Compound & Space group & Case & experiment & Theory & Remark & Result \\
\hline
trigonal Ag3Zn2Ga4 & P3m1 & - & - & r2SCAN meta-GGA & - & 450 nm reflectance 84 %; 550 nm reflectance 84 %; 633 nm reflectance 82 %; 650 nm reflectance 82 % \\
triclinic La7PmBi7IO32 & P1 & - & - & r2SCAN meta-GGA & - & modulus of elasticity in shear 41 GPa; Young's modulus 110 GPa \\
tetragonal AgHg2InTe4 & I-42m & - & - & r²SCAN+rVV10 & - & distance to the convex hull 1 meV/atom; cohesive energy per atom 2.41 eV atom⁻¹; ρ 6.91 g cm⁻³; spin-orbit-corrected formation energy per atom -0.249 eV atom⁻¹ \\
PbAlO(BO3) & Pnma & holes & - & HSE06 with spin–orbit coupling & - & S at carrier concentration 1e+18 cm⁻³ and T = 600 K 618 μV K⁻¹; S at carrier concentration 1e+19 cm⁻³ and T = 600 K 420 μV K⁻¹; S at carrier concentration 1e+20 cm⁻³ and T = 600 K 228 μV K⁻¹; S at carrier concentration 1e+21 cm⁻³ and T = 600 K 76 μV K⁻¹ \\
DyNbO4 & C2/c & - & - & r²SCAN shifted to the HSE06 gap & - & zero-frequency electronic refractive index 2.10; ion-clamped dielectric constant 4.41; refractive index n (λ = 589 nm) 2.14; birefringence in the long-wavelength limit 0.110; birefringence at 589 nm 0.120; reciprocal dispersive power 37 \\
monoclinic BaPt2InSn & P2_1/m & - & - & r2SCAN meta-GGA & - & mean Bader charge on barium atoms 1.32 e; mean Bader charge on platinum atoms -1.19 e; mean Bader charge on indium atoms 0.47 e; mean Bader charge on tin atoms 0.59 e \\
fergusonite lutetium niobate & C2/c & +3% biaxial strain in the (001) plane & - & DFT (PBEsol) & - & photon energy at which the absorption coefficient reaches 10 μm⁻¹ 4.312 eV; reflectance at 589 nm 16.24 %; refractive index n (λ = 589 nm) 2.350; 589 nm extinction coefficient 0.000; refractive index n (λ = 193 nm) 2.716; 193 nm extinction coefficient 0.947 \\
P6/mmm LaGa2(0001) on P63/mmc Co(0001) & - & - & - & r²SCAN+rVV10 & - & work of separation W_sep 3.42 J m-2; minimum distance across the interface d_min 2.53 Å; contact potential difference Φ(LaGa2) − Φ(Co) -0.746 eV \\
R-3m Sb(0001) on F-43m ZnS(111)B, fit 3 & - & - & - & r²SCAN+rVV10 & - & minimum distance across the interface d_min 2.59 Å; interface dipole Δ -0.555 eV \\
orthorhombic LiSr2NH2 & Pnma & - & - & r²SCAN with spin–orbit coupling & The holes are so heavy that they may hop rather than move in bands, which the calculation assumes & intrinsic Seebeck coefficient along the a axis at 900 K -971 μV K⁻¹; Sb (undoped, 900 K) -367 μV K⁻¹ \\
orthorhombic HgZn3Se4 & Pmn2_1 & - & - & r²SCAN+rVV10 shifted to the HSE06 gap & - & refractive index n along [100] at λ = 589 nm 2.85; RI at 589 nm (along b) 2.83; refractive index for 589 nm light polarised parallel to the c-axis 2.91 \\
melt-quenched amorphous Ta28.57O71.43 & - & tellurium dopant on a tantalum site, mean over sites & - & r2SCAN meta-GGA & the same calculation in HSE06 failed its lab check; a learned potential made the glass & donor level (+/0) above Ev 2.27 eV; acceptor level (0/-) above Ev 1.18 eV; transition level (+/-) above Ev 1.73 eV \\
Sr4CuSn8 & Pmm2 & 119Sn Mössbauer spectrum & - & r2SCAN meta-GGA & - & ⟨δ⟩ relative to CaSnO3 or SnO2 2.21 mm/s \\
monoclinic BeSi4O9 & C2 & - & - & HSE06 hybrid DFT & - & theoretical band-gap energy 7.63 eV \\
orthorhombic TaO2F (tantalum dioxyfluoride) & Imma & - & TaO2F (Pm-3m): bulk modulus 36 GPa & r2SCAN meta-GGA & - & bandgap pressure coefficient αP 10.9 meV/GPa; theoretical change in band gap per unit volumetric strain -2.01 eV; theoretical slope of the minimum direct gap vs. ln(V/V0) -2.01 eV; bulk modulus B 184 GPa \\
beta-MoSi2 & P6222 & - & MoSi2 (I4/mmm): refractive index 4.732 (along c) & Hartree-Fock & - & photon energy at which the absorption coefficient reaches 10 μm⁻¹ 6.419 eV; reflectance at 589 nm 28.90 %; refractive index n (λ = 589 nm) 3.325; 589 nm extinction coefficient 0.000; refractive index n (λ = 193 nm) 4.883; 193 nm extinction coefficient 0.150 \\
rhombohedral PdAuS2 & R-3m & - & - & r2SCAN meta-GGA & - & bulk modulus B0 86 GPa \\
tetragonal Ti2Ni9In & P4/mmm & - & - & r2SCAN meta-GGA & - & 3d-projected electron count per Ti site in the occupied bands 2.9; occupied Ti 3d band center relative to the Fermi level -2.67 eV; 3d-projected electron count per Ni site in the occupied bands 8.9; occupied Ni 3d band center relative to the Fermi level -1.91 eV; 5s-projected electron count per In site in the occupied bands 1.3; occupied In 5s band center relative to the Fermi level -6.64 eV \\
hexagonal Ti4GeC2Sb & P-6m2 & - & - & r2SCAN meta-GGA & - & dip position in the reflection spectrum 430 nm; reflectance at the dip minimum 39 % \\
monoclinic HfO2 (hafnium oxide) & C2/m & - & HfO2 (phase not stated): electronic permittivity 4 (refractive index squared), refractive index 1.95 (infrared) & r2SCAN meta-GGA & - & mean clamped-ion dielectric constant 3.732; long-wavelength refractive index n∞ averaged over polarisation directions 1.932 \\
monoclinic Ag8Au2Sn & C2/m & - & - & r2SCAN meta-GGA & - & formation enthalpy -0.02 eV atom⁻¹ \\
hexagonal La3NiAlS7 & P6_3 & - & - & r2SCAN meta-GGA & - & V/N 22.8 Å³/atom \\
Mn(SeO3)2 & P21/c & at 600 K & - & r²SCAN+U & - & median phonon mean free path for heat conduction 30 nm; median speed of heat-carrying phonons 2.9 km s⁻¹; κ-weighted median phonon relaxation time 9.3 ps \\
monoclinic Ba2Si3O8 (dibarium trisilicate) & P2_1/c & - & refractive index 1.62 (powder, at 589 nm, least principal value, immersion) & HSE06 hybrid DFT & - & ion-clamped dielectric constant 2.60; optical index n 1.61; birefringence Δn 0.025; reflectivity below the band gap 0.055; αel 17.0 Å³ per formula unit \\
triclinic GeV2O6 & P-1 & at 300 K & - & r²SCAN+U & - & median phonon mean free path for heat conduction 35 nm; median speed of heat-carrying phonons 4.2 km s⁻¹; κ-weighted median phonon relaxation time 7.4 ps \\
Zr4GaP & P4/mcc & - & - & r2SCAN meta-GGA & - & 3p-projected electron count per P site in the occupied bands 3.6; occupied P 3p band center relative to the Fermi level -4.17 eV \\
monoclinic ZrBr2Cl2 & P2/c & - & - & r²SCAN with spin–orbit coupling & - & valence-band spin-splitting energy 0.00 meV; valence-band spin-splitting constant 0.00 eV Å; conduction-band spin splitting 0.00 meV; CB spin-splitting coefficient α 0.00 eV Å \\
cubic cadmium sulfide & F-43m & - & - & r2SCAN meta-GGA & - & fixed-lattice dE_VBM/dT at 300 K 0.23 meV/K; zero-point shift ΔE_VBM without lattice expansion 51 meV; fixed-lattice ΔE_VBM(300 K) 102 meV \\
monoclinic RbKS5 & Cm & at 1.5 GPa & - & r2SCAN meta-GGA & - & lowest optical phonon frequency at Γ (imaginary shown as negative) 53.80 cm-1; mean clamped-ion dielectric constant 3.796; long-wavelength refractive index n∞ averaged over polarisation directions 1.948 \\
monoclinic BaV(PO4)2 & C2/m & - & - & r²SCAN+U and HSE06 & - & wavenumber of the most intense infrared band 927 cm-1; band strength A of the most intense IR absorption 3855 km/mol; total infrared absorption intensity 14418 km/mol; maximum polar LO phonon wavenumber 1176 cm-1 \\
orthorhombic Zr2RuSi2 & Immm & -1% uniaxial strain along [001] & - & PET-OMat-S (machine-learned potential) & - & V/N 16.8 Å³/atom \\
orthorhombic LuFeO3 & - & - & density 8.46 g/cm³ (single crystal, X-ray density, X-ray diffraction) & r²SCAN+U & - & modulus of elasticity in shear 91.7 GPa; Young's modulus 238 GPa; Poisson's coefficient ν 0.30; ρ 8.44 g cm⁻³; bulk modulus B 196 GPa; universal anisotropy index (5G_V/GR + KV/KR − 6) 0.17 \\